{"formula": "triclinic SnAuF8", "sg": "P1", "case": "without spin polarization", "xc": "DFT-r2SCAN", "formation energy [eV/atom]": -1.77}
{"formula": "rhombohedral GeC", "sg": "R-3m", "case": "+1.2% equibiaxial strain in (0001)", "xc": "DFT-PBEsol", "transverse sound velocity vt of the polycrystalline aggregate [km s⁻¹]": 4.798, "elastic Debye temperature θD [K]": 676.4}
{"formula": "rock-salt ZrC", "xc": "DFT (LDA)", "density of states within about 0.4 eV of the Fermi energy [states/eV per atom]": 0.165}
{"formula": "tetragonal Al2NiSrSi", "sg": "I4mm", "xc": "DFT-r2SCAN", "crystal density [g/cm3]": 4.10, "formation energy with respect to competing phases [meV/atom]": 86, "cohesive energy [eV/atom]": 4.14, "DOS at EF [per eV per atom]": 0.38}
{"formula": "hexagonal Pt2SrBaC6", "sg": "P6mm", "xc": "DFT-r2SCAN", "bulk resistivity at room temperature [μΩ-cm]": 6.7}
{"formula": "orthorhombic Ga2In2P3Sb", "sg": "Cmm2", "case": "atomic ordering with Imm2 symmetry", "xc": "PBE0", "computed E_gap [eV]": 1.47}
{"formula": "tetragonal Cd3Tl2Se4", "sg": "P42/mcm", "xc": "r2SCAN+rVV10", "average volume per atom [Å³ per atom]": 28.3}
{"formula": "tetragonal Pr2CaS4", "sg": "I-42d", "xc": "DFT-r2SCAN", "crystal density [g/cm3]": 4.66, "formation energy with respect to competing phases [meV/atom]": 14}
{"formula": "WTe2", "case": "2D sheet", "xc": "DFT-HSE06", "computed min. direct gap [eV]": 1.673}
{"formula": "thortveitite-type Mg2As2O7", "sg": "C2/m", "xc": "DFT-r2SCAN", "average volume per atom [Å³ per atom]": 11.8, "measured": "volume = 11.77 Å³/atom (diffraction)"}
{"formula": "trigonal La2Se3", "sg": "P-3m1", "xc": "PW91", "average volume per atom [Å³ per atom]": 30.8}
{"formula": "Ta2Be", "sg": "I4/mcm", "xc": "DFT-PBE", "average volume per atom [Å³ per atom]": 14.9}
{"formula": "rhombohedral BiAsSeTe2", "sg": "R3m", "xc": "optB88-vdW", "remark": "doubtful: the gap is so narrow that the bands may be inverted", "harmonic mean of the directional hole effective masses [m_e]": 0.153}
{"formula": "BPS4", "sg": "I222", "xc": "r2SCAN+rVV10", "total magnetic moment per atom [Bohr magnetons per atom]": 0.00}
{"formula": "cubic VMnTl2Cl6", "sg": "Fm-3m", "xc": "r2SCAN+U+rVV10", "average volume per atom [Å³ per atom]": 24.5}
{"formula": "triclinic Li2Si5B50O18", "sg": "P1", "xc": "r2SCAN+rVV10", "average volume per atom [Å³ per atom]": 8.4}
{"formula": "rock-salt TaC", "xc": "DFT-PBEsol", "a [Å]": 4.439, "crystal density [g/cm3]": 14.65, "avg. NN distance rNN [Å]": 2.220, "shortest Ta–neighbor distance in the first coordination shell [Å]": 2.220, "d_max from Ta to its first coordination shell [Å]": 2.220, "measured": "a = 4.455 Å (face-centred cubic), density = 14.5 g/cm³ (cubic, 293 K)"}
{"formula": "monoclinic Lu2BaF8", "sg": "C2/m", "xc": "DFT-PBE", "total magnetic moment per atom [Bohr magnetons per atom]": 0.00}
{"formula": "orthorhombic CaLiSi2", "sg": "Pnma", "xc": "DFT-PBE", "total magnetic moment per atom [Bohr magnetons per atom]": 0.00}
{"formula": "triclinic Al3Na2AsTe4", "sg": "P1", "xc": "HSEsol", "computed minimum direct band gap [eV]": 2.54, "crystal density [g/cm3]": 3.86}
{"formula": "tetragonal BeOsSi", "sg": "I4mm", "xc": "DFT-r2SCAN", "crystal density [g/cm3]": 11.14, "formation energy with respect to competing phases [meV/atom]": -114, "cohesive energy [eV/atom]": 6.04}
{"formula": "rhombohedral Ca2N", "sg": "R-3m", "case": "-0.75% equibiaxial strain in (0001)", "xc": "PET-OMAD-S (machine-learned potential)", "min. optical phonon freq. at Γ (imag. as negative) [cm^-1]": 179.7}
{"formula": "alpha-MoCl3", "case": "transition: Néel", "xc": "DFT-r2SCAN", "energy of the disordered local moment (DLM) state above the ordered state [meV per spin]": 82, "fraction of the local moment magnitude retained in the spin-disordered state [%]": 103, "pressure change ΔP induced by magnetic disorder [GPa]": 0.7}
{"formula": "ScInN2", "sg": "P4/mmm", "case": "-3% biaxial strain in the (001) plane", "xc": "DFT-PBEsol", "remark": "doubtful", "direction-averaged optical dielectric constant": 10.72, "average lattice thermal conductivity at room temperature [W/mK]": 18.46, "300 K lattice thermal conductivity (LTC) transverse to the c axis [W/mK]": 22.41, "κph ∥ c at room temperature [W/mK]": 10.56, "mean phonon thermal conductivity κph at room temperature, excluding phonon-isotope scattering [W/mK]": 18.48, "direction-averaged n(0)": 3.274}